formula & method & formation enthalpy [kJ/mol] \\
\hline
I2O5 (P21/c) & experiment & -158 \\
NaBi (P4/mmm, powder) & experiment & -64 \\
CeC2 (I4/mmm, 298 K) & experiment & -76 \\
USi (I4/mmm) & experiment & -87 \\
MgCl2 (R-3m, 298 K) & experiment & -642 \\
AlI3 (P21/c, at 298 K) & experiment & -303 \\
YAl3Ni (Pnma) & experiment & -299 \\
NaH (Fm-3m, powder, 298.15 K) & experiment & -56 \\